DFT results

crystal  space group  system  lab value  functional  result
CdHgSeTe  R3m  -  -  DFT-PBE  formation energy -0.36 eV/atom
MgMoF6  R-3  -  -  r2SCAN+U  computed direct band gap 2.04 eV
YCu3Te3  R-3  -  -  r2SCAN+rVV10  average volume per atom 23.4 Å3/atom
TaWMo  Cmmm  (010) surface, 13.5 Å film  -  PET-MAD-S 1.6 (machine-learned potential)  surface energy per unit area 3.23 J m⁻²
Rb3NaF4  R-3m  -  -  hybrid DFT (HSE06)  computed band-gap energy 7.68 eV
SnP  P63/mmc  compare: mixture  -  DFT (LDA)  V_LDA 25.42 Å3/atom; LDA formation energy 0.079 eV/atom
Na2O2  P63/mmc  -  -  hybrid DFT (HSE06)  computed direct band gap 3.89 eV
HfTe2Se3  Cmcm  -  -  DFT (r2SCAN)  density 5.99 g/cm3; ΔE vs. competing phases 55 meV atom⁻¹; crystal binding energy relative to isolated atoms 3.81 eV/atom; DOS at the Fermi level 0.06 per eV per atom
KAuS  P-6m2  -  -  HSEsol  density 6.13 g/cm3; ΔE vs. competing phases 133 meV atom⁻¹
SrHfO3  R-3c  -  -  DFT (r2SCAN)  magnetic moment per atom 0.00 μB/atom
A15 Cr3Si  -  -  shear modulus = 137 GPa, Young's modulus = 342 GPa (single crystal, Voigt-Reuss mean of ultrasonic elastic constants), C11 = 415.5 GPa (single crystal, ultrasonic wave speeds), C12 = 98.7 GPa, C44 = 129 GPa, Poisson's ratio = 0.286  PET-OMAD-S (machine-learned potential)  GH 156.6 GPa; modulus of elasticity (Hill average) 387.1 GPa; C11 480.4 GPa; C12 126.3 GPa; C44 144.3 GPa; VRH Poisson's ratio 0.236
Pt  Fm-3m  +1.5% axial strain in the [110] direction  unstrained Pt (fcc, Fm-3m): plasma energy = 5.15 eV (optical)  DFT-PBEsol  mean density of states in a window of roughly ±0.2 eV centred on EF 1.758 states/eV per atom; mean Fermi velocity ⟨vF⟩ 4.357 10⁵ m/s; intraband plasma frequency ωp (isotropic average) 8.825 eV; ⟨ρλ⟩ (orientational average) 3.494 10⁻¹⁶ Ω m²; energy difference ΔE with respect to the unstrained lattice 1.668 meV atom⁻¹; uniaxial stress (+ tensile, − compressive) 2.256 GPa
Cs2PdCl6  I4/mmm  -  -  r2SCAN+rVV10  average volume per atom 28.1 Å3/atom
Lu  P63/mmc  -  -  DFT (r2SCAN)  mean density of states in a window of roughly ±0.2 eV centred on EF 1.680 states/eV per atom; mean Fermi velocity ⟨vF⟩ 2.966 10⁵ m/s
B1 YS  -  -1% axial strain in the [110] direction  -  DFT (r2SCAN)  electrical resistivity at 300 K 25.2 μΩ-cm
B3N2P  Imm2  -  -  PET-OMAD-S (machine-learned potential)  bulk modulus B 265 GPa